First-principles data

Crystal, Symmetry, System, Method, Remark, Result, observed
AuPbAsO₄, "P1̄, No. 2", -, GGA-PBEsol, -, static dielectric constant ε_0 14.0, -
LaAuO₂, "R3̄m, No. 166", -, DD-PBE0, -, computed band-gap energy 4.12 eV, -
Sn2IBr3, C2/m, -, r2SCAN+rVV10, -, computed bandgap in the monolayer limit 2.46 eV; computed SOC-included band gap E_g of the monolayer 2.35 eV, -
Cs₂IrCl₆, "Fm3̄m, No. 225", -, r2SCAN+rVV10, -, convex hull distance ΔE_hull 0.0 meV per atom; cohesive energy (E_coh) 3.45 eV/atom; ρ 4.31 g/cm3; E_form (SOC) -1.578 eV/atom, -
(010) In₅Ge surface, "Cmmm, No. 65", 8.2 Å thick, HSE, -, computed band-gap energy 0.00 eV, -
CsYCdSe3, Cmcm, -, HSE, -, computed band-gap energy 3.10 eV, "optical gap 2.54 eV (for light along the 11.1 Å axis, at an unstated temperature, by optical absorption, on a single crystal)"
(112) Pd₃PtHg₄ surface, "I4/mmm, No. 139", -, r²SCAN, -, surface energy σ 1.01 J m⁻², -
Ba₃FeMo₂O₉, "P4/mmm, No. 123", "wavelength: 555, thickness: 200", r²SCAN, -, minimum plasma frequency over polarization directions 0.37 eV; ratio of the second-largest to the largest principal plasma energy 1; photon-energy span of the optically clear window above the lowest-lying plasmon mode 0.88 eV; optical reflectivity at a wavelength of 555 nm 7 %; Q_LSP (−ε′/ε″) at 555 nm 0.00; CIELAB L* 32, -
LiNbO3-type MgTiO₃, "R3c, No. 161", uniaxially strained by -1.5% along [0001], r²SCAN, -, lowest ω_opt(Γ) (< 0 if imaginary) 255.0 cm-1; average lattice thermal conductivity at 300 K 13.70 W m⁻¹ K⁻¹; in-plane (⊥ c) lattice thermal conductivity at 300 K 13.78 W m⁻¹ K⁻¹; lattice thermal conductivity in the c direction at 300 K 13.53 W m⁻¹ K⁻¹; Tr(κ_L)/3 at 300 K with zero isotopic mass variance 13.87 W m⁻¹ K⁻¹, unstrained MgTiO3 (R-3): thermal conductivity 7.53 W/(m K) (commercial dielectric ceramic grade)
Li₂MgZrSe₄, "P2/m, No. 10", -, GGA-PBEsol, -, computed band-gap energy 0.43 eV, -
C₁₆H₄Cl₄N₄, "P1̄, No. 2", -, r2SCAN+D3(BJ), -, a-axis length 5.754 Å; length of lattice vector b 6.127 Å; unit-cell edge length c 10.38 Å; ρ 1.868 g/cm3; mean nearest-neighbour distance 1.318 Å, -
Pd5AgAu2, Pbam, -, r²SCAN, -, unscreened Drude plasma energy 4.83 eV; minimum unscreened plasma energy over polarizations 4.65 eV; Q_LSP (−ε′/ε″) at 633 nm 0.56; solar absorptance of an opaque sample 33 %; daylight transmission at 10 nm thickness 27 %; energy width ΔE of the hyperbolic window 0.00 eV, -
Sc₂Cr₄Ga₃C₃, "C2/c, No. 15", -, r²SCAN, -, principal EFG component V_zz at the Sc site -1.09 ×10²¹ V/m²; asymmetry parameter of the electric field gradient at Sc 0.77; magnitude of C_Q(Sc) 5.81 MHz; highest NQR transition frequency for Sc 1.17 MHz, -
SrAu2O4, I41/a, -, r2SCAN+U, -, ρ 9.22 g/cm3; E_compound − E_competing phases -220 meV per atom, -
CdMn3Ti2O8, Imm2, -, HSE, -, cell volume per atom 12.0 Å3/atom, -
(010) Cr₄N surface, "Fdd2, No. 43", 9.2 Å thick, GAM, doubtful: it includes the strain energy of another functional's geometry, surface energy σ 3.16 J m⁻², -
Hf3O3N2, Cm, -, r²SCAN, -, cell volume per atom 14.0 Å3/atom, -
La₂Cu₃Ga, "Fmmm, No. 69", -, r2SCAN+D3(BJ)-ATM, -, E_f -0.30 eV/atom, -
V₆Fe₇, "R3̄m, No. 166", -, r²SCAN, -, bulk modulus K 155 GPa, -
Ag2GeTe2S, Cmc21, "Te on S's site, in the growth that favours it most", r2SCAN+rVV10 with HSE06 band edges, "Its formation energy is below zero at every Fermi level, so either the crystal takes up this defect in bulk, or a competing phase that would limit it isn't listed", defect formation energy at the valence band maximum (q = 0) -0.11 eV; defect formation energy at the valence band maximum (q = -1) 0.53 eV; defect formation energy at the valence band maximum (q = -2) 1.67 eV, -
LaFeTeO6, P-31c, -, r2SCAN+U, -, bulk modulus K 140 GPa, -
MgZrCu₂, "Fm3̄m, No. 225", -, r²SCAN, -, imaginary part of the interband dielectric function at 0.5 eV 50; imaginary part of the interband dielectric function at 0.75 eV 40; imaginary part of the interband dielectric function at 1 eV 31; imaginary part of the interband dielectric function at 1.25 eV 26; imaginary part of the interband dielectric function at 1.5 eV 18; imaginary part of the interband dielectric function at 2 eV 12, -
MnCoAs, Pnma, -, r²SCAN, -, magnetic moment on the manganese atom 3.69 μB; magnetic moment on the cobalt atom -0.63 μB; magnetic moment on the arsenic atom -0.05 μB, -
C₁₆H₁₈ClNO₂S, "P1̄, No. 2", -, r2SCAN+rVV10 shifted to the HSE06 gap, -, "E_onset (direct absorption, α = 1/μm) 4.73 eV; computed onset energy in excess of the band gap E_g 0.02 eV; E_onset (direct absorption, α = 10/μm) 4.82 eV; direct optical absorption coefficient α at λ = 589 nm 0.00 per μm; theoretical maximum power conversion efficiency of a 0.5 μm thick solar cell from direct absorption 0.0 %", -